First-principles data

Crystal; Space group; System; Functional; Remark; Result; experiment
lithium oxide LiO3; Imm2; -; MS0; -; V/N 9.4 A^3/atom; volume = 9.78 Å³/atom (diffraction)
C16H16Cl2GaNO3; P-1; -; r2SCAN+rVV10; -; "N 2p orbital occupancy per atom 3.4; centre of gravity of the occupied N 2p states with respect to the top of the valence band -5.63 eV; H 1s orbital occupancy per atom 0.6; centre of gravity of the occupied H 1s states with respect to the top of the valence band -5.86 eV; Ga 4s orbital occupancy per atom 0.7; centre of gravity of the occupied Ga 4s states with respect to the top of the valence band -7.04 eV"; -
NaInOSe; Pmc21; -; DFT-r2SCAN; -; "electric field gradient V_zz at Se -21.3 ×10²¹ V/m²; (V_xx − V_yy)/V_zz at the Se site 0.45"; -
Ba2PtZrO6; Fm-3m; Zr vacancy; r2SCAN with HSE06 band edges; further charges may be stable; "ZPL energy for electron capture by the -3 charge state 2.12 eV; E_rel (e⁻ capture at q = -3) 0.59 eV; avg. phonon energy (e⁻ capture at q = -3) 75 meV; lower bound on the electron–phonon coupling strength (Huang–Rhys S) for electron capture at defect charge -3 7.9; classical electron capture barrier ΔE_b (initial charge -3) 0.98 eV; free-to-bound emission peak (radiative electron capture, initial q = -3) 1.52 eV"; -
beta-K2SO4-type Tl2SeO4; -; -; DFT-HSE06; -; "calculated direct band gap 4.60 eV; bandgap calculated with spin–orbit coupling (SOC) 4.37 eV; calculated minimum direct band gap with spin-orbit coupling 4.44 eV"; -
cubic BeSe(110)/tetragonal CuGaS2(110); -; -; r2SCAN+rVV10; -; valence band lineup (BeSe measured from CuGaS2) -0.82 eV; -
CsYbCl3; Pm-3m; -; r2SCAN shifted to the HSE06 gap + SOC; -; "α_dir(589 nm) 0.00 per μm; photovoltaic efficiency limit of a 0.5 μm film from direct optical transitions 9.7 %"; -
indium selenide In3Se4; R-3m; wavelength: 633, thickness: 10; r2SCAN+rVV10; -; "plasma energy (minimum over polarisation directions) 1.20 eV; ratio of the second-largest to the largest principal plasma energy 1; reflectance R at λ = 633 nm 25 %; negative of the ratio of the real to the imaginary part of the permittivity at 633 nm 0.00; L* 60; color coordinate a* -3"; -
barium silver nitride Ba8AgN2; C2/m; -; r2SCAN+rVV10; -; "magnetization 0.012 T; spin polarization at the Fermi level 20 %"; -
ZnBeMn2Ga4Mo3O16; P3m1; -; DFT-HSE06; -; V/N 10.6 A^3/atom; -
NdRh3Si2; P6/mmm; -; DFT-r2SCAN; -; "plasma frequency ω_p 5.05 eV; rms band velocity at the Fermi level 8.29 ×10⁵ m/s; product of electrical resistivity ρ and carrier mean free path λ 16.6 ×10⁻¹⁶ Ω m²; ω_p,min 2.94 eV; maximum plasma frequency 7.70 eV; ρλ along the most favorable axis 7.75 ×10⁻¹⁶ Ω m²"; -
BaMgZn; P4/nmm; -; DFT-PBEsol; -; "ρ_0 × λ (∥ c) 60.46 10⁻¹⁶ Ω m²; Poisson's ratio (Hill) 0.310; polycrystalline longitudinal elastic wave velocity v_l 2.768 km s⁻¹; transverse acoustic velocity v_T in polycrystalline form 1.452 km s⁻¹; Θ_D (elastic) 155.7 K"; -
Cs40Na10CrAg9Bi20; P-1; -; DFT-r2SCAN; the magnetic order is undecided; "max. atomic moment 4.15 μ_B; magnetization 0.02 T; FM stabilisation energy against the most favourable competing order 0.0 meV per magnetic atom"; -
beta-AgAlO2; -; Si_Al center; DD-RSH-CAM; -; "(+/0) charge transition level above the VBM 3.82 eV; (+/0) charge transition level below the CBM 0.07 eV"; -
Fm-3m BaTe(100) on I-4 Cu2ZnSnS4(001), fit 2; -; -; r2SCAN+rVV10; -; "W_sep 0.660 J/m^2; minimum interfacial distance 2.55 angstrom; interface dipole potential -1.20 eV"; -
yttrium zirconium nitride YZr2N3; P-3m1; Hf_Zr center, substitution level 1/8; DFT-r2SCAN; -; "a-axis lattice constant 3.297 angstrom; c-axis length 8.115 angstrom; doped-site bond distance d_avg, averaged over the 6 nearest neighbours 2.268 angstrom; ΔV_atom/V_atom -0.330 %"; -
interface between W3Zr and Al2O3; -; -; DFT-r2SCAN; "a learned potential made the glass; this method failed a lab check: effective work function on HfO₂"; eWF 3.87 eV; -
intermetallic Y4CoGa; C2/c; -; DFT-r2SCAN; -; "d ln M/d ln V 1.21; bulk modulus of elasticity 47.5 GPa"; -
Sr2LuSbO6; C2/m; -; SevenNet-0 (machine-learned potential); -; min. optical phonon freq. at Γ (imag. as negative) 66.39 1/cm; -
intermetallic Sc2Ir3Ga5; Cmc21; -; DFT-r2SCAN; -; "Sc 3d orbital occupancy per atom 1.8; DOS-weighted average of E − E_F over occupied Sc 3d states -2.41 eV; Ir 5d orbital occupancy per atom 8.1; DOS-weighted average of E − E_F over occupied Ir 5d states -2.89 eV; Ga 4s orbital occupancy per atom 1.1; DOS-weighted average of E − E_F over occupied Ga 4s states -7.05 eV"; -
lanthanum bismuth oxide La2BiO2; I4/mmm; -0.8% equibiaxial strain in (001); DFT-HSE06; -; min. optical phonon freq. at Γ (imag. as negative) 58.08 1/cm; -
intermetallic Co5Al6; P-3m1; (0001) slab; RPBE; -; RPBE adsorption energy of N -0.02 eV; -
Sc2C3N6; R-3c; -; DFT-r2SCAN; -; conduction-band effective mass 1.53 m_0; -
high-temperature clinoenstatite (MgSiO3); C2/c; Mg_Si center, at the defect's most favorable μ limit; r2SCAN with HSE06 band edges; -; "defect formation energy of the +2 charge state for E_F at the valence band edge 3.53 eV; defect formation energy of the +1 charge state for E_F at the valence band edge 3.24 eV; defect formation energy of the -1 charge state for E_F at the valence band edge 6.39 eV; defect formation energy of the -2 charge state for E_F at the valence band edge 9.60 eV"; -
indium sulfide InS; I4/mmm; -; DFT-HSE06; -; "high-frequency relative permittivity 10.7; real part of the refractive index 3.28; birefringence Δn 0.254; reflectivity below the band gap 0.283; electronic polarizability volume 8.15 Å³ per formula unit"; -
lead yttrium iodide PbY2I2; P-3m1; -; r2SCAN+rVV10; -; "in-plane (ab) electron effective mass 0.26 m_0; electron mass parallel to the c-axis 0.95 m_0"; -
SrMnO2I; Cmcm; -; r2SCAN+U; -; magnetic moment 0.00 μ_B/atom; -
C14H14AgN5O2; P2/c; -; r2SCAN+rVV10; -; "average Bader volume of Ag 21.2 Å3; average Bader volume of C 9.5 Å3; average Bader volume of O 16.2 Å3; average Bader volume of N 12.7 Å3; average Bader volume of H 6.6 Å3"; -
ScTe2; Immm; -; r2SCAN+rVV10; -; "interband imaginary permittivity ε″ at 0.5 eV 14; interband imaginary permittivity ε″ at 0.75 eV 12; interband imaginary permittivity ε″ at 1 eV 11; interband imaginary permittivity ε″ at 1.25 eV 9.6; interband imaginary permittivity ε″ at 1.5 eV 6.7; interband imaginary permittivity ε″ at 2 eV 5.6"; -
LaAs2P3; P21/m; valence-band holes; r2SCAN + SOC; The undoped crystal's own electrons and holes change the coefficient by 10 μV/K or more up to 10²⁰ per cm³ at 300 K, up to 10²⁰ at 600 K and up to 10²⁰ at 900 K, and the second set's often at heavier doping and lower temperature too. Those values, of which some even have their sign reversed, hang on the overlap, and on giving electrons and holes the same relaxation time. r2SCAN can close a real gap. HSE06 gives these bands a gap of 0.09 eV; "(S²σ/τ)_max at T = 300 K 7.2 ×10¹⁰ W/(m K² s); (S²σ/τ)_max at T = 600 K 15 ×10¹⁰ W/(m K² s); (S²σ/τ)_max at T = 900 K 21 ×10¹⁰ W/(m K² s)"; -
intermetallic La3Ag3Al8; Immm; -; DFT-r2SCAN; -; "plasma frequency ω_p 2.18 eV; rms band velocity at the Fermi level 4.10 ×10⁵ m/s; product of electrical resistivity ρ and carrier mean free path λ 46.0 ×10⁻¹⁶ Ω m²; ω_p,min 1.92 eV; maximum plasma frequency 2.36 eV; ρλ along the most favorable axis 42.2 ×10⁻¹⁶ Ω m²"; -
intermetallic Sr4AuZn3; P4/mmm; -; DFT-r2SCAN; -; E_form -0.31 eV per atom; -